Simulation summary

formula & symmetry & system & experimental value & method & remark & result \\
\hline
TaRu & P4/mmm & +1% biaxial strain in the (100) plane, other dimensions held & - & TM & - & DOS near E$_F$ (about ±0.2 eV) 1.000 states/eV per atom; Fermi velocity averaged over the Fermi surface 4.762 10⁵ m/s; ΔE vs. the undeformed cell 5.596 meV atom⁻¹; average in-plane normal stress (+ tensile, − compressive) 5.866 GPa \\
Ni$_4$Cu$_3$ & I4/mmm, #139 & (001) in-plane biaxial strain of +1.5% & - & HSE06 hybrid DFT & - & DOS near E$_F$ (about ±0.2 eV) 0.376 states/eV per atom; spin polarization around the Fermi energy -47.27 %; largest atomic spin magnetic moment 0.943 μ_B \\
LaCdIn$_2$Al$_4$ & P4/mmm, #123 & - & - & DFT (PBEsol) & - & DOS near E$_F$ (about ±0.2 eV) 0.349 states/eV per atom \\
Mn$_3$FeAl$_4$ & P4/mmm, #123 & - & - & r2SCAN meta-GGA & - & DOS near E$_F$ (about ±0.2 eV) 0.581 states/eV per atom; spin polarization around the Fermi energy -41.87 %; largest atomic spin magnetic moment 2.590 μ_B \\
CaPdNiP$_2$ & I-4m2, #119 & [001] axis strained uniaxially by +1.2% & - & DFT (PBEsol) & - & DOS near E$_F$ (about ±0.2 eV) 0.432 states/eV per atom; ΔE vs. the undeformed cell 1.201 meV atom⁻¹; uniaxial stress σ (positive in tension) 1.996 GPa \\
VWP$_2$ & Imm2, #44 & - & - & DFT (PBEsol) & - & DOS near E$_F$ (about ±0.2 eV) 0.502 states/eV per atom; Fermi velocity averaged over the Fermi surface 3.976 10⁵ m/s; Voigt–Reuss–Hill shear modulus 134.3 GPa; VRH-averaged elastic modulus E 336.2 GPa; free-carrier plasma energy averaged over all directions 4.141 eV; direction-averaged ρλ 12.81 10⁻¹⁶ Ω m² \\
NbTi$_4$Mo & P3m1, #156 & - & - & DFT (PBEsol) & - & DOS near E$_F$ (about ±0.2 eV) 1.518 states/eV per atom; Voigt–Reuss–Hill shear modulus 17.09 GPa; VRH-averaged elastic modulus E 49.33 GPa; C11 174.3 GPa; C12 155.9 GPa; C13 107.3 GPa \\
WMoCrC$_3$(11-20) slab & P3m1, #156 & 4.3 Å thin film & - & r2SCAN meta-GGA & - & DOS near E$_F$ (about ±0.2 eV) 0.683 states/eV per atom \\
cubic ReO$_3$ & - & - & plasma energy = 5.5 eV & DFT-LDA & - & DOS near E$_F$ (about ±0.2 eV) 0.213 states/eV per atom; Fermi velocity averaged over the Fermi surface 8.908 10⁵ m/s; free-carrier plasma energy averaged over all directions 5.814 eV; direction-averaged ρλ 12.96 10⁻¹⁶ Ω m² \\
TiNb$_2$Ge$_6$(001) slab & C222, #21 & 6.8 Å thin film & - & HISS & - & DOS near E$_F$ (about ±0.2 eV) 0.686 states/eV per atom \\
Mg$_3$La$_3$NiPd$_2$ & P-62m, #189 & - & - & r²SCAN+rVV10 & - & DOS near E$_F$ (about ±0.2 eV) 0.732 states/eV per atom \\
PtAlSi & F-43m, #216 & keeping the PtGaSi lattice & - & DFT-LDA & - & DOS near E$_F$ (about ±0.2 eV) 0.333 states/eV per atom; Fermi velocity averaged over the Fermi surface 9.180 10⁵ m/s \\
NiCu$_2$In$_3$ & P3m1, #156 & keeping the NiAg$_2$In$_3$ lattice & - & BLYP & - & DOS near E$_F$ (about ±0.2 eV) 0.454 states/eV per atom \\
SiSTe & R-3m & -0.75% biaxial strain in the (0001) plane & - & optB86b-vdW & - & DOS near E$_F$ (about ±0.2 eV) 0.384 states/eV per atom; ΔE vs. the undeformed cell 1.313 meV atom⁻¹; average in-plane normal stress (+ tensile, − compressive) -1.316 GPa \\
FePt$_2$Zn & P4/mmm, #123 & - & - & N12 & - & DOS near E$_F$ (about ±0.2 eV) 0.502 states/eV per atom; Fermi velocity averaged over the Fermi surface 5.184 10⁵ m/s; spin polarization around the Fermi energy -41.80 %; largest atomic spin magnetic moment 2.851 μ_B; atomic orbital magnetic moment (most magnetic element) 0.066 μ_B \\
Y$_2$NiZn & P4/mmm, #123 & - & - & HSE06 hybrid DFT & - & DOS near E$_F$ (about ±0.2 eV) 0.545 states/eV per atom; Fermi velocity averaged over the Fermi surface 4.885 10⁵ m/s; Voigt–Reuss–Hill shear modulus 32.72 GPa; VRH-averaged elastic modulus E 85.29 GPa; C11 122.3 GPa; C12 49.44 GPa \\
ScTaAl$_4$ & F-43m, #216 & - & - & vdW-DF-cx & - & DOS near E$_F$ (about ±0.2 eV) 0.278 states/eV per atom; Voigt–Reuss–Hill shear modulus 96.67 GPa; VRH-averaged elastic modulus E 229.4 GPa; C11 261.0 GPa; C12 52.56 GPa; C44 91.95 GPa \\
Ca2Ag & Pnma & (110) surface, 5.3 Å film & - & r2SCAN meta-GGA & doubtful & DOS near E$_F$ (about ±0.2 eV) 0.706 states/eV per atom \\
HfNb$_3$CN$_3$ & P3m1, #156 & keeping the HfZr$_3$CN$_3$ lattice & - & r2SCAN meta-GGA & - & DOS near E$_F$ (about ±0.2 eV) 0.354 states/eV per atom \\
Hf$_4$AlC$_2$Se(11-20) slab & P-6m2, #187 & 5.0 Å thin film & - & HISS & - & DOS near E$_F$ (about ±0.2 eV) 0.469 states/eV per atom \\
Ta$_2$GaCl$_6$ & C2/m, #12 & (001) in-plane biaxial strain of -0.5% & - & rev-vdW-DF2 & - & DOS near E$_F$ (about ±0.2 eV) 0.180 states/eV per atom; ΔE vs. the undeformed cell 0.465 meV atom⁻¹; average in-plane normal stress (+ tensile, − compressive) -0.387 GPa \\
SrCa$_4$Mg & - & (110)-cut slab, slab thickness of about 8 Å, indexed in the ordered cell, Ca atoms nearest the surface replaced with La & - & HSE06 hybrid DFT & - & DOS near E$_F$ (about ±0.2 eV) 1.032 states/eV per atom \\
WAlO4 & Cmmm & +2% biaxial strain in the (001) plane, other dimensions held & - & r2SCAN meta-GGA & - & DOS near E$_F$ (about ±0.2 eV) 0.177 states/eV per atom; ΔE vs. the undeformed cell 14.93 meV atom⁻¹; average in-plane normal stress (+ tensile, − compressive) 11.47 GPa \\
LaMg$_2$Zn$_2$ & I4/mmm, #139 & - & - & r2SCAN meta-GGA & - & DOS near E$_F$ (about ±0.2 eV) 0.784 states/eV per atom; free-carrier plasma energy averaged over all directions 5.024 eV; Drude ħω_p (ab-plane component) 5.320 eV; free-carrier plasma energy in the c direction 4.371 eV; direction-averaged ρλ 11.04 10⁻¹⁶ Ω m²; resistivity–mean free path product in the basal plane 9.767 10⁻¹⁶ Ω m² \\
Ag4Cd5Al & P4/mmm & - & - & MS-B86bl & doubtful & DOS near E$_F$ (about ±0.2 eV) 0.305 states/eV per atom \\
VFeCoGa & F-43m, #216 & - & - & SCAN & - & DOS near E$_F$ (about ±0.2 eV) 0.523 states/eV per atom; Fermi velocity averaged over the Fermi surface 2.179 10⁵ m/s; spin polarization around the Fermi energy 80.63 %; largest atomic spin magnetic moment 0.905 μ_B \\
SrPd3Ge & Imma & - & - & r²SCAN-L & - & DOS near E$_F$ (about ±0.2 eV) 0.419 states/eV per atom \\
alpha′-Ag$_3$In & - & [111] axis strained uniaxially by +2.4% & - & HSE06 hybrid DFT & - & DOS near E$_F$ (about ±0.2 eV) 0.250 states/eV per atom; Fermi velocity averaged over the Fermi surface 14.48 10⁵ m/s \\
La$_3$Mg$_4$Sc & P4/mmm, #123 & - & - & rMS-RPBEl & - & DOS near E$_F$ (about ±0.2 eV) 0.996 states/eV per atom \\
Ta$_4$VMo & - & (110)-cut slab, around 9 angstroms thick, outermost vanadium swapped out for titanium & - & DFT (PBEsol) & - & DOS near E$_F$ (about ±0.2 eV) 1.168 states/eV per atom \\
TiCu$_4$Cd & F-43m, #216 & keeping the ZrCu$_4$Cd lattice & - & DFT (PBEsol) & - & DOS near E$_F$ (about ±0.2 eV) 0.389 states/eV per atom; Voigt–Reuss–Hill shear modulus 57.71 GPa; VRH-averaged elastic modulus E 148.1 GPa; C11 177.4 GPa; C12 81.72 GPa; C44 65.39 GPa \\
Pd$_5$In$_2$Ge(100) slab & Pbam, #55 & 5.6 Å thin film & - & r²SCAN+SOC & - & DOS near E$_F$ (about ±0.2 eV) 0.411 states/eV per atom \\